First-principles data

As measured, InSe (P63/mmc) has a band gap of 1.34 eV (single crystal, 17 K, optical absorption edge) and a band gap of 1.27 eV (300 K, optical absorption). β-InSe (P63/mmc) was studied in GW (G0W0 from r2SCAN), where its calculated minimum direct energy gap equals 1.46 eV, its spectral weight of the quasiparticle peak at the VBM equals 0.77, its quasiparticle weight at the conduction band minimum equals 0.80, its calculated band gap in the presence of spin-orbit coupling equals 1.44 eV and its calculated lowest direct bandgap including spin-orbit interaction equals 1.44 eV.
B6 Fe1 Mg2 (#55) was studied in r²SCAN, where its electric field gradient (EFG) Vzz at iron nuclei equals 3.52 ×10²¹ V/m² and its η of the EFG at Fe equals 0.30.
C1 S2 Y4(010) (#65) (top layer Y2C, then Y) was studied in r²SCAN, where its workfunction equals 2.62 eV.
N1 O1 Sb1 (#24) was studied in HSE06+BSE (remark: doubtful: the reference from which the result counts may be unsound), where its Eb (lowest direct exciton) equals 0.733 eV.